Calculated properties

Within r²SCAN, Mg$_{2}$Cd$_{2}$HgSeTe$_{4}$ (space group Cm) (-3% biaxial strain parallel to (010)) is found to have an atomic volume of 32.3 Å³ per atom.
Within r²SCAN, a free-standing 2D crystal of Bi$_{3}$S$_{4}$ (space group R$\bar{3}$m) (1 monolayer) (remark: doubtful) is found to have a work function of 4.79 eV.
Within HSE06+SOC, holes in Mg$_{2}$Ir$_{5}$SiB$_{2}$ (space group P4/mbm) is found to have a thermopower S with 1e+18 carriers/cm³ at 300 K of 4 μV K⁻¹, a thermopower S with 1e+19 carriers/cm³ at 300 K of 4 μV K⁻¹, a thermopower S with 1e+20 carriers/cm³ at 300 K of 4 μV K⁻¹ and a thermopower S with 1e+21 carriers/cm³ at 300 K of 2 μV K⁻¹.
LiRhTiO$_{4}$ (space group Imma) was studied in HSE06, where its calculated E$_{g}$ (direct) equals 2.76 eV and its calculated electronic band gap E$_{g}$ with SOC included equals 2.76 eV.
BaMn$_{2}$O$_{4}$ (space group P2$_{1}$/m) was studied in r2SCAN+U (remark: without LO-TO splitting), where its top zone-centre optical mode equals 635 1/cm.
Ba$_{6}$RhPdAg$_{2}$ (space group P2$_{1}$/c) was studied in r²SCAN, where its EFG V$_{zz}$ (Ag) equals 2.90 ×10²¹ V/m² and its Ag quadrupolar asymmetry parameter η$_{Q}$ equals 0.46.
Ca$_{3}$HfZr$_{2}$N$_{6}$ (space group C2/m) (300 K) was studied in r²SCAN, where its lattice thermal conductivity along the a axis within a single 100 nm grain equals 4.3 W m⁻¹ K⁻¹, its b-axis lattice thermal conductivity of a single 100 nm grain equals 8.0 W m⁻¹ K⁻¹ and its grain-interior phonon thermal conductivity parallel to c at 100 nm grain size equals 4.2 W m⁻¹ K⁻¹.
Sr$_{2}$Zn$_{3}$Al$_{4}$Ge (space group P$\bar{4}$m2) was studied in r²SCAN, where its absorptive part of the interband relative permittivity at 0.5 eV equals 85, its absorptive part of the interband relative permittivity at 0.75 eV equals 50, its absorptive part of the interband relative permittivity at 1 eV equals 22, its absorptive part of the interband relative permittivity at 1.25 eV equals 15, its absorptive part of the interband relative permittivity at 1.5 eV equals 15 and its absorptive part of the interband relative permittivity at 2 eV equals 25.
Within r²SCAN, a film of Ca on Si(110) is found to have a γ$_{int}$ of -0.849 J m⁻².
Within r2SCAN with HSE06 band edges, the Nb$_{3}$Ga–amorphous HfO$_{2}$ interface (remark: a learned potential made the glass; doubtful) is found to have an E$_{F}$ − E$_{v}$ at the interface of 4.077 eV.
GaRhSe$_{3}$ (space group Pnma) (600 K) was studied in r2SCAN+rVV10, where its percentage ratio of third-order to harmonic forces under classical thermal sampling equals 22, its percentage contribution of four-phonon processes to the scattering of heat-carrying phonons equals 10 and its percentage of lattice thermal conductivity from wave-like tunnelling equals 3.
LaMgAg (space group P-62m) (spin-orbit: if heavy) was studied in r2SCAN with the coupling to phonons, where its Sommerfeld coefficient γ (r2SCAN, SOC-corrected where applicable) equals 12.48 mJ/(mol K²).
Measurements on ScCo3B2 (P6/mmm) find a volume of 10.27 Å³/atom (diffraction). Within vdW-DF2, ScCo3B2 (space group P6/mmm) is found to have an atomic volume of 10.9 Å³ per atom.
FeAl$_{5}$ (space group Pmma) was studied in r²SCAN, where its enthalpy of formation equals -0.07 eV per atom.
ZnIrSbO$_{6}$ (space group P4$_{2}$nm) was studied in r²SCAN, where its average spin moment m$_{s}$ per Ir site including the moments it induces equals 1.88 μB.
Within r²SCAN, SrMg3(P2O7)2 (space group P21/c) is found to have a B$_{0}$ of 94 GPa.
Within vdW-DF3-opt1, Sn$_{4}$Ge$_{3}$Pb$_{3}$ (space group R3m) is found to have a density of states N(E) averaged over approximately E$_{F}$ ± 0.4 eV of 0.189 states/eV per atom.
BiAlO3 (space group R-3) (at 600 K) was studied in r2SCAN+rVV10, where its Λ$_{median}$ of heat-carrying phonons equals 37 nm, its κ-weighted median phonon speed equals 2.6 km s⁻¹ and its median phonon lifetime (heat-carrying modes) equals 13 ps.
A Gd$_{\mathrm{Ca}}$ center in monocalcium aluminate (CaAl$_{2}$O$_{4}$) (space group P2$_{1}$/m) was studied in HSE06 (remark: 4f levels left out), where its (+/0) donor level above the valence band equals 5.97 eV, its (+/0) donor level below the conduction band equals 0.91 eV, its (0/-) acceptor level above the valence band equals 6.40 eV and its (0/-) acceptor level below the conduction band equals 0.48 eV.
A Ga$_{\mathrm{i}}$ center in Ga$_{4}$TiO$_{8}$ (space group C2/m) was studied in r2SCAN with HSE06 band edges (remark: further charges may be stable), where its (3+/+) transition level above the valence band equals 3.16 eV and its (3+/+) transition level below the conduction band equals 1.10 eV.
Ag₂HgSnTe₃S(010) surface (space group Cm) (Te termination above Ag) was studied in r2SCAN+rVV10, where its surface energy γ equals 0.42 J m⁻².
Mg$_{3}$CoRh$_{2}$Sn$_{3}$ (space group P$\bar{6}$2m) was studied in r²SCAN, where its real part of the dielectric function at 633 nm equals -5.5 and its imaginary part of the dielectric constant at a wavelength of 633 nm equals 15.
Within HSE06, Tc3Se4Cl (space group P-1) is found to have a calculated E$_{g}$ (direct) of 1.12 eV and a calculated electronic band gap E$_{g}$ with SOC included of 1.06 eV.
Within HSE06, Mn2FeS4 (space group Imma) is found to have a calculated spin-resolved band gap (one channel) of 2.80 eV.
amorphous Hf70Ta16Si14 oxide was studied in r2SCAN+rVV10 (remark: a learned potential made the glass), where its harmonic specific heat at 500 K equals 0.351 J/(g K) and its harmonic specific heat at 600 K equals 0.365 J/(g K).
LaCo2Al5 (space group Immm) was studied in r²SCAN, where its wavelength at the reflectance minimum equals 560 nm and its reflectance R(λ$_{dip}$) equals 46 %.
Within r2SCAN+rVV10, RbSm$_{2}$Ag$_{3}$Se$_{5}$ (space group Cmcm) is found to have an rms vibrational amplitude of rubidium along a single axis at T = 298 K of 0.146 Å, an rms vibrational amplitude of silver along a single axis at T = 298 K of 0.135 Å, an rms vibrational amplitude of samarium along a single axis at T = 298 K of 0.098 Å and an rms vibrational amplitude of selenium along a single axis at T = 298 K of 0.102 Å.
Sc$_{4}$N$_{2}$Se$_{3}$ (space group C2/m) (300 K) was studied in r²SCAN, where its phonon thermal conductivity along the a axis equals 4.5 W m⁻¹ K⁻¹, its κ$_{L}$,b equals 6.6 W m⁻¹ K⁻¹ and its phonon thermal conductivity parallel to c equals 4.8 W m⁻¹ K⁻¹.
Within PBEsol, a neutral Xe$_{\mathrm{i}}$ center in LaBi$_{2}$O$_{4}$I (space group P4/mmm) (32-atom simulation cell, with respect to the elemental phases) is found to have a defect formation energy of 6.21 eV.
Within r2SCAN+SOC, Ti$_{2}$ReB$_{2}$ (space group P4/mbm) (remark: The undoped crystal's own electrons and holes change the coefficient by 10 μV/K or more up to 10²¹ per cm³ at 300 K, up to 10²¹ at 600 K and up to 10²¹ at 900 K, and the second set's often at heavier doping and lower temperature too. Those values hang on the overlap, and on giving electrons and holes the same relaxation time. r2SCAN can close a real gap. HSE06 gives these bands no gap) is found to have an intrinsic Seebeck coefficient at 300 K of 3 μV K⁻¹, an intrinsic Seebeck coefficient at 600 K of 6 μV K⁻¹ and an intrinsic Seebeck coefficient at 900 K of 11 μV K⁻¹.
CsPaTe$_{2}$Cl (space group P2$_{1}$/m) was studied in r2SCAN+rVV10, where its average net Bader charge per Cs atom equals 0.82 e, its average net Bader charge per Pa atom equals 2.02 e, its average net Bader charge per Te atom equals -1.06 e and its average net Bader charge per Cl atom equals -0.71 e.
Within r²SCAN, Ca$_{2}$PdZn$_{4}$Ge$_{3}$ (space group P$\bar{4}$m2) is found to have an intraband plasma frequency of 4.16 eV, a r.m.s. Fermi speed of 6.46 ×10⁵ m/s, a figure of merit ρ$_{0λ}$ of 20.4 ×10⁻¹⁶ Ω m², a lowest plasma frequency ω$_{p}$ of 2.94 eV, an ω$_{p}$,max of 4.65 eV and a resistivity scaling figure of merit ρλ for the best axis of 16.4 ×10⁻¹⁶ Ω m².